Calculated properties

r2SCAN+U run on brannerite PuTi2O6 finished: oxygen 2p occupation number per atom = 4.8, centre of gravity of the occupied O 2p states with respect to the top of the valence band = -3.07 eV
PBEsol+D3(BJ) run on GaGeSb [R-3m] finished: theoretical band gap = 0.0 eV
r2SCAN run on orthorhombic SrAg2 [Imma, no. 74], (001) surface plane, Sr-terminated, with 2 Ag beneath finished: WF = 2.4 eV
LDA run on chalcopyrite BeSiN2 [I-42d] finished: heat of formation = -1.5 eV atom⁻¹
r2SCAN run on SrAgCu2 [R3m], (11-20) surface, 4.3 Å film finished: WF = 3.7 eV
r2SCAN run on tetragonal Zr4CuGe [I422, no. 97] finished: average Bader volume of Zr = 19.1 Å3, average Bader volume of Cu = 18.8 Å3, average Bader volume of Ge = 22.8 Å3
PBEsol run on monoclinic Zr4AuIn [P2/m, no. 10] finished: volume per atom = 21 Å³ per atom
r2SCAN+U and HSE06 run on monoclinic Ba2Co2ClF7 [P2_1/m, no. 11] finished: frequency of the highest polar LO mode = 511 1/cm
r2SCAN run on tetragonal ScAlTe [P4/nmm, no. 129] finished: largest local moment = 0.28 Bohr magnetons, μ0M = 0.12 T, absolute spin polarisation at the Fermi level = 11 %, energy change from FM to the most stable non-FM ordering = 12 meV per magnetic atom
r2SCAN run on cubic EuInF6 [Fm-3m, no. 225] finished: electric field gradient Vzz at In = 0.23 ×10²¹ V/m², In quadrupolar asymmetry parameter ηQ = 0.00, magnitude of the In quadrupole coupling constant = 4.21 MHz, highest-frequency In NQR line = 0.702 MHz, electric field gradient Vzz at F = 9.07 ×10²¹ V/m², F quadrupolar asymmetry parameter ηQ = 0.03
r2SCAN run on tetragonal La2Ni3AgGa4 [P-4m2, no. 115] finished: bulk elastic modulus = 101 GPa
r2SCAN+D3(BJ) run on monoclinic Sb2SeTe2 [P2_1/m, no. 11], atomically thin sheet, layer count 1 finished: surface IP = 5.3 eV
HSE06 run on β-gallium oxide, neutral missing O atom (v_O) (on the site with bonds of Ga 1.87, Ga 2.01, Ga 2.08, Ga 2.08 Å), neutral charge state (remark: this method missed its lab check) finished: formation energy with the chemical potential set to half the energy of a free O2 molecule = 4.91 eV
a hybrid's calculation of manganese's light (HSE06 ΔSCF on r2SCAN+U's structure, scaled to measurement) run on CaZn(AsO4)(OH) [P212121] finished: luminescence energy of divalent manganese = 1.56 eV
GFN1-xTB (tight binding) run on monoclinic B5N2SbPAs [Cm, no. 8] finished: volume per atom = 10 Å³ per atom
r2SCAN run on tetragonal Ca2Pt3Ga4Sn [P-4m2, no. 115] finished: real relative permittivity (n² − k²) at 633 nm = -6.9, imaginary dielectric function ε2(633 nm) = 17
r2SCAN run on Zr2CoN [Cmcm] finished: electric field gradient Vzz at Co = -4.00 ×10²¹ V/m², Co quadrupolar asymmetry parameter ηQ = 0.58, magnitude of the Co quadrupole coupling constant = 40.6 MHz, highest-frequency Co NQR line = 8.39 MHz, electric field gradient Vzz at N = -1.85 ×10²¹ V/m², N quadrupolar asymmetry parameter ηQ = 0.03
r2SCAN+rVV10 run on Cs2SCl6 [Fm-3m] finished: electron effective mass mn* (density of states) = 1.6 m_e, effective conduction band density of states (300 K) = 5.1e+19 per cm³, energy difference between the first and second conduction bands = 0.80 eV, hole effective mass mp* = 2.8 m_e, valence band DOS mass = 9.5 m_e, VB effective density of states at 300 K = 7.4e+20 per cm³
r2SCAN run on SmYbHf2Si8C3N11 [P1] finished: bulk elastic modulus = 201 GPa
r2SCAN run on tetragonal V4SiSb2 [I4/mcm, no. 140], (101) surface plane, V-terminated, with Sb beneath finished: mean in-plane tensile surface stress = 0.2 N/m
HSE06 run on amorphous TiO2, interstitial Ag (remark: this method failed its lab check; a learned potential made the glass; the carrier often lies away from the defect) finished: σ[ε(+1/0)] over sites, level referenced to the VBM = 0.11 eV, σ[ε(0/-1)] over sites, level referenced to the VBM = 0.19 eV, σ[ε(+1/-1)] over sites, level referenced to the VBM = 0.05 eV
r2SCAN+rVV10 run on monoclinic PbCd2Br6 [C2/m, no. 12] finished: electron band mass = 0.54 m_e
HSE06 run on monoclinic HgOsO4 [C2/c, no. 15] finished: theoretical band gap = 0.0 eV
r2SCAN run on monoclinic Fe2Co2Al7 [C2/m, no. 12] finished: electric field gradient Vzz at Fe = -5.02 ×10²¹ V/m², Fe quadrupolar asymmetry parameter ηQ = 0.52, electric field gradient Vzz at Co = 1.52 ×10²¹ V/m², Co quadrupolar asymmetry parameter ηQ = 0.70, magnitude of the Co quadrupole coupling constant = 15.5 MHz, highest-frequency Co NQR line = 3.14 MHz